Cs2ZrBr4F2 (space group No. 12) | r2SCAN+rVV10 | E_f -2.5 eV/atom
RuRhNiAl3 (space group No. 99), Ga_Al (next to 6 Al, 4 Ni and 4 Ru), 1 in 12 | r2SCAN+rVV10 | energy of substitution 0.6 eV
Sc3As2S (space group No. 164), (0001) surface plane, terminated by a half layer of S, with Sc beneath | DFT-r2SCAN | surface formation energy 1.3 J m⁻²
Sc3Ag2Zn (space group No. 164) | DFT-r2SCAN | compression modulus 87 GPa
ScMgIr2 (space group P4/mmm) | DFT-r2SCAN | compression modulus 168 GPa
ZrTa4Nb5 (space group No. 123) | DFT-r2SCAN | density of states at the Fermi energy 1.39 per eV per atom
Ti4Mg3 (space group No. 191), on the lattice of Ti4Al3 | DFT-PBEsol | near-Fermi-level density of states (DOS, window half-width ≈ 0.2 eV) 1.423 states/eV per atom
MnScInTe3 (space group No. 11) | r2SCAN+rVV10 | distance to the convex hull 38 meV per atom | energy of cohesion 3.80 eV/atom | mass density 5.39 g/cm^3 | formation energy with SOC -0.819 eV/atom
Sm9Sb5O5 (space group P4/n) | DFT-r2SCAN | resistivity × MFP, worst axis 143 ×10⁻¹⁶ Ω m²
IOCl (space group No. 14) | r2SCAN+rVV10 | distance to the convex hull 80 meV per atom | energy of cohesion 2.09 eV/atom | mass density 4.10 g/cm^3 | formation energy with SOC -0.218 eV/atom
HfTiPdCu (space group No. 99) | DFT-HSE06 | near-Fermi-level density of states (DOS, window half-width ≈ 0.2 eV) 0.462 states/eV per atom | avg. Fermi velocity vF 4.385 10⁵ m/s
Pd4Cu5Au2 (space group C2/m) | DFT-r2SCAN | spectral reflectance R(λ) at 450 nm 55 % | spectral reflectance R(λ) at 550 nm 60 % | spectral reflectance R(λ) at 633 nm 64 % | spectral reflectance R(λ) at 650 nm 65 %
In3Se2S2 (space group C2/m) | MACE-MPA-0 (machine-learned potential) | Voigt–Reuss–Hill shear modulus 10.68 GPa | Hill Young's modulus EH 29.46 GPa | polycrystalline Poisson's ratio ν (Hill average) 0.378 | polycrystalline P-wave velocity 3.254 km s⁻¹ | S-wave velocity of the polycrystalline material 1.439 km s⁻¹ | Debye temperature ΘD from the average sound velocity 163.1 K
Mo (space group Im-3m), no spin | DFT-r2SCAN | volume per atom 16 Å³/atom; vs measured: Mo (Im-3m): volume = 15.59 Å³/atom (diffraction)
ordered Ta0.5Nb0.5S2 (space group No. 164), 1 + 1 superlattice | HSE06+D3(BJ) | volume per atom 18 Å³/atom
CaSbS2F (space group P4/nmm) | DFT-HSE06 | theoretical energy band gap 0.2 eV
Mg5RhIn2 (space group No. 139) | DFT-r2SCAN | ε1 at 633 nm -17 | Im(ε) at 633 nm 16
Pd(SO4)2 (space group No. 12), at 600 K | r2SCAN+rVV10 | ρc_v 2.77 MJ/(m³ K)
Mg2AsN3 (space group Cmc21), Tb on Mg's site, in equilibrium with the phases into which the crystal would decompose | r2SCAN with HSE06 band edges | formation energy E_f of the defect with charge +1 for a Fermi level at the top of the valence band -0.70 eV
ScHfN2 (space group No. 164) | DFT-r2SCAN | E_f -1.8 eV/atom
Ti10GaSb5 (space group I422) | DFT-r2SCAN | n(Ti 3d) per atom summed over filled states 3.0 | band center ε_3d − EF of occupied Ti states -1.50 eV | n(Ga 4s) per atom summed over filled states 1.2 | band center ε_4s − EF of occupied Ga states -6.99 eV | n(Ga 4p) per atom summed over filled states 2.7 | band center ε_4p − EF of occupied Ga states -3.19 eV
m-hafnium oxide, (In_Hf + N_O) complex | DFT-HSE06 | pairing energy (positive means attraction) for In_Hf^{×} + N_O^{••••} → (In_Hf–N_O)^{••••} 1.79 eV | pairing energy (positive means attraction) for In_Hf′ + N_O^{••••} → (In_Hf–N_O)^{•••} 1.63 eV | pairing energy (positive means attraction) for In_Hf′ + N_O^{••} → (In_Hf–N_O)^{•} 0.95 eV | pairing energy (positive means attraction) for In_Hf′ + N_O′ → (In_Hf–N_O)′′ -0.21 eV
CdSiAsP (space group No. 9), C_As | DD-RSH-CAM | acceptor ionization energy (0/-) 0.02 eV | (0/-) acceptor level below the conduction band 1.81 eV
Ca4RuO6 (space group R-3c) | DFT-r2SCAN | shortest Ru–O bond length 2.01 Å | shortest Ca–O bond length 2.32 Å